Calculated properties

crystal  space group  functional  theoretical bandgap energy [eV]  lab value
Zn4N  Pm-3m  vdW-DF2  0.00  -
TlBiW2O8  C2/c  hybrid DFT (HSE06)  3.79  -
BaTi₂As₂O  P4/mmm, #123  hybrid DFT (HSE06)  0.00  -
Cs₂NaGdP₂  Ibam, #72  r²SCAN+rVV10  1.39  -
Fr₂RbAs  P6₃/mmc, #194  hybrid DFT (HSE06)  0.13  -
Bi₂MoO₆  I4̄2m, #121  B1WC  3.94  Bi2MoO6 (Pca21): band gap 2.7 eV (approximate value)
PtNiSi  P4/nmm, #129  hybrid DFT (HSE06)  0.00  PtNiSi (P-62m): band gap 0 eV (metallic, no gap)
AsF₅  P6₃/mmc, #194  hybrid DFT (HSE06)  7.60  -